DFT results

Q: What does TASK give for ZnVO3 (space group Cmcm)?
A: The largest local magnetic moment (spin contribution) is 1.138 μB.

Task: estimate the optPBE-vdW result for Sc7NiI12 (space group R-3).
Answer: largest local magnetic moment (spin contribution) 0.466 μB

Q: What does LDA give for Mg3FeO4 (space group Cmmm) (remark: not the ground state)?
A: The largest local magnetic moment (spin contribution) is 3.423 μB.

Task: estimate the HSE06 result for LaCrCl2F4 (space group I4/mmm) (+2% biaxial strain in the (001) plane, other dimensions held).
Answer: largest local magnetic moment (spin contribution) 2.603 μB

Task: estimate the HSE06 result for IrCr2SbO8 (space group Cmmm) (+1.5% uniaxial strain along [001], other dimensions held) (remark: doubtful).
Answer: largest local magnetic moment (spin contribution) 2.810 μB

Task: estimate the HISS result for Eu4SSe2Te (space group Cmmm).
Answer: largest local magnetic moment (spin contribution) 6.954 μB

Task: estimate the TASK result for a nanosheet of Sn2NiF6 (space group P-3) (1 layer).
Answer: largest local magnetic moment (spin contribution) 1.781 μB

Q: What does PBE+U give for KCdCoF6 (space group Imma)?
A: The largest local magnetic moment (spin contribution) is 3.240 μB.

Q: What does HSE06 give for Cs2CuMnI5Cl (space group Fmm2) (spins parallel)?
A: The largest local magnetic moment (spin contribution) is 4.199 μB.

Task: estimate the PBEsol+SOC result for ErOF (space group Cmme).
Answer: largest local magnetic moment (spin contribution) 2.721 μB and largest single-atom μ_orb (magnitude) 3.083 μB

Task: estimate the r2SCAN result for KFeF6 (space group R-3).
Answer: largest local magnetic moment (spin contribution) 2.505 μB and median of the energy distribution of optical transitions 4.712 eV

Q: What does HISS give for TbPtSb (space group F-43m)?
A: The largest local magnetic moment (spin contribution) is 6.028 μB.

Q: What does PBEsol give for Ca2NiN2 (space group I4/mmm) (remark: doubtful: it relaxed to a cell whose proportions differ from the given one's by over 8%)?
A: The largest local magnetic moment (spin contribution) is 0.912 μB.

Task: estimate the HSE12s result for pyrochlore Lu2V2O7 (space group Fd-3m) (spins ferromagnetic).
Answer: largest local magnetic moment (spin contribution) 1.012 μB
Experimentally, Lu2V2O7 (Fd-3m) has an ordered moment of 0.95 μB (powder, for V, 5 K, SQUID saturation moment per V).

Q: What does optB86b-vdW+U give for GdVO4 (gadolinium orthovanadate) (space group P2/c) (on the lattice of GdTaO4)?
A: The largest local magnetic moment (spin contribution) is 6.844 μB.

Q: What does PBEsol+SOC give for elpasolite Cs2NaSmCl6 (at 2 GPa)?
A: The largest local magnetic moment (spin contribution) is 4.964 μB and the largest single-atom μ_orb (magnitude) is 2.420 μB.

Q: What does optB88-vdW give for a nanosheet of MnPt3O8 (space group R-3m) (2 layers) (remark: not the ground state)?
A: The largest local magnetic moment (spin contribution) is 2.731 μB.

Q: What does HSE06 give for Sr2ZrRuO6 (space group I4/m)?
A: The largest local magnetic moment (spin contribution) is 1.562 μB.

Task: estimate the PBEsol result for Zr4WMn5 (space group P4/mmm) (on the lattice of Ti4WMn5) (remark: doubtful).
Answer: largest local magnetic moment (spin contribution) 0.431 μB

Task: estimate the HSEsol result for Mg2Cr2O7 (space group C2/m).
Answer: largest local magnetic moment (spin contribution) 1.010 μB

Task: estimate the HSE06 result for PbCrF6 (space group R-3m) (on the lattice of PbRhF6).
Answer: largest local magnetic moment (spin contribution) 2.026 μB

Task: estimate the r2SCAN result for the (001) surface of PaCl4 (space group I41/amd) (11.2 Å film).
Answer: largest local magnetic moment (spin contribution) 0.971 μB

Task: estimate the TASK result for NiSiO3 (nickel metasilicate) (space group R-3) (-0.75% uniaxial strain along [0001]).
Answer: largest local magnetic moment (spin contribution) 1.693 μB

Q: What does PBEsol+U give for GdGaO3 (gadolinium orthogallate) (space group R3c)?
A: The largest local magnetic moment (spin contribution) is 6.854 μB.